When hexagonal V4MoS8 (space group P6_3/mmc, no. 194) is calculated with r2SCAN meta-GGA, the isochoric molar heat capacity at 50 K is 29 J/(mol K), the isochoric molar heat capacity at 100 K is 113 J/(mol K), the isochoric molar heat capacity at 200 K is 230 J/(mol K), the isochoric molar heat capacity at 298 K is 276 J/(mol K), the isochoric molar heat capacity at 600 K is 311 J/(mol K) and the isochoric molar heat capacity at 1000 K is 320 J/(mol K).
We ran r²SCAN+rVV10 on MnZrSe3 (space group P21/m) and found that its isochoric molar heat capacity at 50 K is 44.0 J/(mol K), its isochoric molar heat capacity at 100 K is 87.5 J/(mol K), its isochoric molar heat capacity at 200 K is 113.0 J/(mol K), its isochoric molar heat capacity at 298 K is 119.5 J/(mol K), its isochoric molar heat capacity at 600 K is 123.5 J/(mol K) and its isochoric molar heat capacity at 1000 K is 124.0 J/(mol K).
We ran r²SCAN+rVV10 on monoclinic USb2O6 (space group C2/m, no. 12) and found that its isochoric molar heat capacity at 50 K is 39.6 J/(mol K), its isochoric molar heat capacity at 100 K is 89.1 J/(mol K), its isochoric molar heat capacity at 200 K is 147.6 J/(mol K), its isochoric molar heat capacity at 298 K is 177.3 J/(mol K), its isochoric molar heat capacity at 600 K is 209.7 J/(mol K) and its isochoric molar heat capacity at 1000 K is 218.7 J/(mol K).
When monoclinic Ca2RhZrO6 (space group P2_1/c, no. 14) is calculated with r2SCAN meta-GGA, the isochoric molar heat capacity at 50 K is 22 J/(mol K), the isochoric molar heat capacity at 100 K is 80 J/(mol K), the isochoric molar heat capacity at 200 K is 161 J/(mol K), the isochoric molar heat capacity at 298 K is 199 J/(mol K), the isochoric molar heat capacity at 600 K is 234 J/(mol K) and the isochoric molar heat capacity at 1000 K is 244 J/(mol K).
When cubic Co21Ge2B6 (space group Fm-3m, no. 225) is calculated with r2SCAN meta-GGA, the isochoric molar heat capacity at 50 K is 90 J/(mol K), the isochoric molar heat capacity at 100 K is 296 J/(mol K), the isochoric molar heat capacity at 200 K is 522 J/(mol K), the isochoric molar heat capacity at 298 K is 612 J/(mol K), the isochoric molar heat capacity at 600 K is 690 J/(mol K) and the isochoric molar heat capacity at 1000 K is 710 J/(mol K).
When monoclinic La4RhO7 (space group C2/m, no. 12) is calculated with r2SCAN meta-GGA, the isochoric molar heat capacity at 50 K is 55 J/(mol K), the isochoric molar heat capacity at 100 K is 130 J/(mol K), the isochoric molar heat capacity at 200 K is 218 J/(mol K), the isochoric molar heat capacity at 298 K is 256 J/(mol K), the isochoric molar heat capacity at 600 K is 287 J/(mol K) and the isochoric molar heat capacity at 1000 K is 295 J/(mol K).
When triclinic SrAg2SiSe3S (space group P1, no. 1) is calculated with r²SCAN+rVV10, the isochoric molar heat capacity at 50 K is 87.2 J/(mol K), the isochoric molar heat capacity at 100 K is 136.8 J/(mol K), the isochoric molar heat capacity at 200 K is 173.6 J/(mol K), the isochoric molar heat capacity at 298 K is 185.6 J/(mol K), the isochoric molar heat capacity at 600 K is 196.0 J/(mol K) and the isochoric molar heat capacity at 1000 K is 198.4 J/(mol K).
When chalcopyrite CuAlSe2 (space group I-42d, no. 122) is calculated with r2SCAN meta-GGA, the isochoric molar heat capacity at 50 K is 30.4 J/(mol K), the isochoric molar heat capacity at 100 K is 59.2 J/(mol K), the isochoric molar heat capacity at 200 K is 83.6 J/(mol K), the isochoric molar heat capacity at 298 K is 91.6 J/(mol K), the isochoric molar heat capacity at 600 K is 97.6 J/(mol K) and the isochoric molar heat capacity at 1000 K is 98.8 J/(mol K).
We ran r2SCAN meta-GGA on K2Cd2O3 (space group P21/c) and found that its isochoric molar heat capacity at 50 K is 51.8 J/(mol K), its isochoric molar heat capacity at 100 K is 98.7 J/(mol K), its isochoric molar heat capacity at 200 K is 140.0 J/(mol K), its isochoric molar heat capacity at 298 K is 156.1 J/(mol K), its isochoric molar heat capacity at 600 K is 169.4 J/(mol K) and its isochoric molar heat capacity at 1000 K is 172.9 J/(mol K).
When Ge(SO4)2 (space group C2/c) is calculated with r²SCAN+rVV10, the isochoric molar heat capacity at 50 K is 29 J/(mol K), the isochoric molar heat capacity at 100 K is 67 J/(mol K), the isochoric molar heat capacity at 200 K is 128 J/(mol K), the isochoric molar heat capacity at 298 K is 169 J/(mol K), the isochoric molar heat capacity at 600 K is 232 J/(mol K) and the isochoric molar heat capacity at 1000 K is 256 J/(mol K).
We ran r²SCAN+rVV10 on orthorhombic Rb2MnS2 (space group Ibam, no. 72) and found that its isochoric molar heat capacity at 50 K is 52.0 J/(mol K), its isochoric molar heat capacity at 100 K is 87.5 J/(mol K), its isochoric molar heat capacity at 200 K is 111.5 J/(mol K), its isochoric molar heat capacity at 298 K is 118.5 J/(mol K), its isochoric molar heat capacity at 600 K is 123.0 J/(mol K) and its isochoric molar heat capacity at 1000 K is 124.0 J/(mol K).
We ran r²SCAN+rVV10 on monoclinic CuMgInTe3 (space group Cm, no. 8) and found that its isochoric molar heat capacity at 50 K is 65.4 J/(mol K), its isochoric molar heat capacity at 100 K is 109.8 J/(mol K), its isochoric molar heat capacity at 200 K is 136.8 J/(mol K), its isochoric molar heat capacity at 298 K is 143.4 J/(mol K), its isochoric molar heat capacity at 600 K is 148.2 J/(mol K) and its isochoric molar heat capacity at 1000 K is 148.8 J/(mol K).
When pyrochlore Gd2Hf2O7 is calculated with r2SCAN meta-GGA, the isochoric molar heat capacity at 50 K is 51 J/(mol K), the isochoric molar heat capacity at 100 K is 108 J/(mol K), the isochoric molar heat capacity at 200 K is 182 J/(mol K), the isochoric molar heat capacity at 298 K is 220 J/(mol K), the isochoric molar heat capacity at 600 K is 257 J/(mol K) and the isochoric molar heat capacity at 1000 K is 268 J/(mol K). In experiments on it, the heat capacity is 224.2 J/(mol K) (298.15 K, adiabatic calorimetry).
We ran r2SCAN meta-GGA on hexagonal LiPrSn (space group P6_3mc, no. 186) and found that its isochoric molar heat capacity at 50 K is 29.7 J/(mol K), its isochoric molar heat capacity at 100 K is 49.2 J/(mol K), its isochoric molar heat capacity at 200 K is 64.2 J/(mol K), its isochoric molar heat capacity at 298 K is 69.3 J/(mol K), its isochoric molar heat capacity at 600 K is 73.2 J/(mol K) and its isochoric molar heat capacity at 1000 K is 74.4 J/(mol K).
We ran r2SCAN meta-GGA on kyawthuite (BiSbO4) and found that its isochoric molar heat capacity at 50 K is 22.8 J/(mol K), its isochoric molar heat capacity at 100 K is 50.4 J/(mol K), its isochoric molar heat capacity at 200 K is 93.0 J/(mol K), its isochoric molar heat capacity at 298 K is 116.4 J/(mol K), its isochoric molar heat capacity at 600 K is 139.2 J/(mol K) and its isochoric molar heat capacity at 1000 K is 145.8 J/(mol K).
When cubic CsAc3F10 (space group Fm-3m, no. 225) is calculated with r2SCAN meta-GGA, the isochoric molar heat capacity at 50 K is 106 J/(mol K), the isochoric molar heat capacity at 100 K is 206 J/(mol K), the isochoric molar heat capacity at 200 K is 293 J/(mol K), the isochoric molar heat capacity at 298 K is 321 J/(mol K), the isochoric molar heat capacity at 600 K is 342 J/(mol K) and the isochoric molar heat capacity at 1000 K is 346 J/(mol K).
We ran r2SCAN meta-GGA on tetragonal AgAlSiS4 (space group I-4, no. 82) and found that its isochoric molar heat capacity at 50 K is 40.6 J/(mol K), its isochoric molar heat capacity at 100 K is 79.8 J/(mol K), its isochoric molar heat capacity at 200 K is 126.7 J/(mol K), its isochoric molar heat capacity at 298 K is 148.4 J/(mol K), its isochoric molar heat capacity at 600 K is 167.3 J/(mol K) and its isochoric molar heat capacity at 1000 K is 171.5 J/(mol K).
When LaOBr (space group P4/nmm) is calculated with r2SCAN meta-GGA, the isochoric molar heat capacity at 50 K is 24.0 J/(mol K), the isochoric molar heat capacity at 100 K is 43.8 J/(mol K), the isochoric molar heat capacity at 200 K is 61.2 J/(mol K), the isochoric molar heat capacity at 298 K is 67.5 J/(mol K), the isochoric molar heat capacity at 600 K is 72.9 J/(mol K) and the isochoric molar heat capacity at 1000 K is 74.1 J/(mol K).
We ran r2SCAN meta-GGA on Ca6CoN5 (space group P63/mcm) and found that its isochoric molar heat capacity at 50 K is 35 J/(mol K), its isochoric molar heat capacity at 100 K is 115 J/(mol K), its isochoric molar heat capacity at 200 K is 211 J/(mol K), its isochoric molar heat capacity at 298 K is 251 J/(mol K), its isochoric molar heat capacity at 600 K is 284 J/(mol K) and its isochoric molar heat capacity at 1000 K is 294 J/(mol K).
We ran r²SCAN+rVV10 on monoclinic Na(CH4ON2)Cl·H2O (space group C2, no. 5) and found that its isochoric molar heat capacity at 50 K is 44 J/(mol K), its isochoric molar heat capacity at 100 K is 87 J/(mol K), its isochoric molar heat capacity at 200 K is 135 J/(mol K), its isochoric molar heat capacity at 298 K is 168 J/(mol K), its isochoric molar heat capacity at 600 K is 222 J/(mol K) and its isochoric molar heat capacity at 1000 K is 257 J/(mol K).
We ran r2SCAN meta-GGA on YZnAsO (space group P4/nmm) and found that its isochoric molar heat capacity at 50 K is 25.2 J/(mol K), its isochoric molar heat capacity at 100 K is 54.0 J/(mol K), its isochoric molar heat capacity at 200 K is 79.6 J/(mol K), its isochoric molar heat capacity at 298 K is 88.8 J/(mol K), its isochoric molar heat capacity at 600 K is 96.8 J/(mol K) and its isochoric molar heat capacity at 1000 K is 98.8 J/(mol K).
We ran r²SCAN+rVV10 on rhombohedral Bi2S3 (space group R-3c, no. 167) and found that its isochoric molar heat capacity at 50 K is 51.5 J/(mol K), its isochoric molar heat capacity at 100 K is 88.0 J/(mol K), its isochoric molar heat capacity at 200 K is 112.5 J/(mol K), its isochoric molar heat capacity at 298 K is 119.0 J/(mol K), its isochoric molar heat capacity at 600 K is 123.0 J/(mol K) and its isochoric molar heat capacity at 1000 K is 124.0 J/(mol K). In the lab, Bi2S3 (Pnma) shows a heat capacity of 29.2 cal/(mol K) (298 K).
We ran r2SCAN meta-GGA on BiMg2ScO6 (space group R3) and found that its isochoric molar heat capacity at 50 K is 17 J/(mol K), its isochoric molar heat capacity at 100 K is 61 J/(mol K), its isochoric molar heat capacity at 200 K is 146 J/(mol K), its isochoric molar heat capacity at 298 K is 190 J/(mol K), its isochoric molar heat capacity at 600 K is 232 J/(mol K) and its isochoric molar heat capacity at 1000 K is 243 J/(mol K).
We ran r²SCAN+rVV10 on monoclinic Na3YBr6 (space group P2_1/c, no. 14) and found that its isochoric molar heat capacity at 50 K is 128 J/(mol K), its isochoric molar heat capacity at 100 K is 200 J/(mol K), its isochoric molar heat capacity at 200 K is 235 J/(mol K), its isochoric molar heat capacity at 298 K is 242 J/(mol K), its isochoric molar heat capacity at 600 K is 248 J/(mol K) and its isochoric molar heat capacity at 1000 K is 249 J/(mol K).